DFT results

| Crystal | Space group | Case | Theory | Remark | Result | experiment |
|---|---|---|---|---|---|---|
| NdFe12B6 | R-3m | - | r²SCAN | - | E above hull 67 meV per atom; Fermi-level density of states 0.58 per eV per atom; unrenormalized Sommerfeld coefficient γ0 26.0 mJ/(mol K²); mass per unit volume 7.25 g/cc; net moment of the non-4f electrons 25.81 μB per formula unit | - |
| Co2Cu5 | Immm | - | PBEsol+DMFT | - | Sommerfeld coefficient 76.23 mJ/(mol K²) | - |
| Ag5Ga3 | P-4m2 | - | r²SCAN | - | E above hull 51 meV per atom; cohesive energy of the solid 2.82 eV per atom; Fermi-level density of states 0.29 per eV per atom; unrenormalized Sommerfeld coefficient γ0 5.44 mJ/(mol K²); mass per unit volume 9.18 g/cc | - |
| Ba2IrPdZn6 | Fm-3m | - | r²SCAN | - | E above hull 26 meV per atom; cohesive energy of the solid 2.80 eV per atom; Fermi-level density of states 0.22 per eV per atom; unrenormalized Sommerfeld coefficient γ0 5.2 mJ/(mol K²); mass per unit volume 6.91 g/cc; formation energy per atom including spin-orbit coupling -0.380 eV per atom | - |
| KTc(PO4)2 | R-3 | - | r²SCAN | - | E above hull 38 meV per atom; cohesive energy of the solid 5.19 eV per atom; Fermi-level density of states 0.10 per eV per atom; unrenormalized Sommerfeld coefficient γ0 2.9 mJ/(mol K²); mass per unit volume 3.25 g/cc | - |
| amorphous W74Ni26 | - | - | r²SCAN | a learned potential made the glass | DOS(EF) 0.75 per eV per atom; Sommerfeld parameter γ without mass enhancement 2.2 ×10⁻⁴ k_B/K per atom | - |
| Ag4ZnIn7 | P-3m1 | - | r²SCAN | - | E above hull 82 meV per atom; cohesive energy of the solid 2.46 eV per atom; Fermi-level density of states 0.35 per eV per atom; unrenormalized Sommerfeld coefficient γ0 9.8 mJ/(mol K²); mass per unit volume 8.35 g/cc | - |
| Nb3Sb | Pm-3n | at 4 GPa | GGA-PBEsol | - | softest optical mode frequency at q = 0 (negative if unstable) 118.3 cm^-1; linear CTE α_avg (300 K) 6.230 ppm/K; heat-capacity-weighted average of the mode Grüneisen parameters at 300 K 1.711; Cp at 300 K 95.96 J/(mol K); standard entropy at 298.15 K 123.08 J/(mol K) | Nb0.75Sb0.25 (alloy, Pm-3n) at ambient pressure: heat capacity 24.45 J/(mol K) (300 K, heat-pulse calorimetry) |
| Y6Pt2Al | Immm | - | r²SCAN | - | E above hull 23 meV per atom; cohesive energy of the solid 5.17 eV per atom; Fermi-level density of states 0.74 per eV per atom; unrenormalized Sommerfeld coefficient γ0 15.66 mJ/(mol K²); mass per unit volume 6.65 g/cc; formation energy per atom including spin-orbit coupling -0.758 eV per atom | - |
| BaCa2Zn2Ge2 | R-3m | - | r²SCAN | - | E above hull 122 meV per atom; cohesive energy of the solid 2.90 eV per atom; Fermi-level density of states 0.36 per eV per atom; unrenormalized Sommerfeld coefficient γ0 5.88 mJ/(mol K²); mass per unit volume 4.68 g/cc | - |
| Ni7Pt | Fm-3m | - | r²SCAN | - | E above hull 10 meV per atom; cohesive energy of the solid 4.82 eV per atom; Fermi-level density of states 1.11 per eV per atom; unrenormalized Sommerfeld coefficient γ0 20.88 mJ/(mol K²); mass per unit volume 11.15 g/cc; formation energy per atom including spin-orbit coupling -0.035 eV per atom | - |
| LaCe2Y3S6 | C2/m | - | r²SCAN | - | E above hull 1 meV per atom; cohesive energy of the solid 5.83 eV per atom; Fermi-level density of states 0.60 per eV per atom; unrenormalized Sommerfeld coefficient γ0 17.0 mJ/(mol K²); mass per unit volume 5.31 g/cc | - |
| Ba2CoNaN | P4/mmm | - | PBEsol+DMFT | - | Sommerfeld coefficient 14.450 mJ/(mol K²) | - |
| AgHgF4 | I4/mcm | - | r²SCAN | - | constant-volume heat capacity at 50 K 40.8 J/(mol K); constant-volume heat capacity at 100 K 82.8 J/(mol K); constant-volume heat capacity at 200 K 121.8 J/(mol K); constant-volume heat capacity at 298 K 135.0 J/(mol K); constant-volume heat capacity at 600 K 145.8 J/(mol K); constant-volume heat capacity at 1000 K 148.2 J/(mol K) | - |
| LaCu4Ge2 | Cmmm | - | r²SCAN | - | E above hull 74 meV per atom; cohesive energy of the solid 4.25 eV per atom; Fermi-level density of states 0.30 per eV per atom; unrenormalized Sommerfeld coefficient γ0 4.97 mJ/(mol K²); mass per unit volume 7.83 g/cc | - |
| NiSb3 alloyed with Fe at 2 of 8 Ni positions | - | - | r²SCAN | - | volume change vs. the unreacted elements -9.60 %; ΔfH -0.1016 eV/atom; energy above the convex hull of competing phases 0.0081 eV/atom | - |